DFT results

Ni$_{2}$Cu$_{2}$Al$_{3}$ (R3m) / PBEsol+DMFT / electronic heat capacity coefficient γ 10.787 mJ/(mol K²)
Ag3Sb (Pmmn) / DFT (r2SCAN) / vibrational entropy (50 K) 42.4 J/(mol K) / vibrational entropy (100 K) 96.0 J/(mol K) / vibrational entropy (200 K) 160.8 J/(mol K) / vibrational entropy (298 K) 199.6 J/(mol K) / vibrational entropy (600 K) 268.8 J/(mol K) / vibrational entropy (1000 K) 319.6 J/(mol K); vs measured: standard entropy 195.9 J/(mol K) (extrapolated from 350–500 K, at 298 K, by a solid-state galvanic cell)
Zn$_{2}$SiSe$_{4}$ (I$\bar{4}$2m) / DFT (r2SCAN) / vibrational entropy (50 K) 30.8 J/(mol K) / vibrational entropy (100 K) 87.5 J/(mol K) / vibrational entropy (200 K) 177.1 J/(mol K) / vibrational entropy (298 K) 239.4 J/(mol K) / vibrational entropy (600 K) 355.6 J/(mol K) / vibrational entropy (1000 K) 443.8 J/(mol K)
Li$_{6}$Ag$_{5}$Zn (C2/m) / DFT (r2SCAN) / energy above hull 23 meV/atom / cohesive energy 2.26 eV/atom / states at Fermi level 0.29 per eV per atom / unenhanced Sommerfeld coefficient 8.3 mJ/(mol K²) / density 5.81 g/cm³